Simulation summary

With DFT (PBEsol), we obtain for TiMoGe (P3m1) a density of 7.429 g/cm³, a mean distance to the nearest neighbour of 2.598 Å, a lattice constant a of 3.109 Å, a lattice constant c of 5.779 Å and a mean distance from the Ge site to its 6 nearest neighbours of 2.632 Å.
With MACE-MPA-0 (machine-learned potential), we obtain for barium indium oxide (Ba3In2O6) (I4/mmm, No. 139) a volume of 18.1 Å³/atom. In experiments on it, the volume is 17.33 Å³/atom (diffraction).
With DFT (PBE), we obtain for L12 YPt3 (Pm-3m) a volume of 17.5 Å³/atom. Experimentally, it has a volume of 16.84 Å³/atom (diffraction).
With DD-RSH-CAM, we obtain for BeCN2 (I-4m2, No. 119) a calculated band gap of 6.35 eV.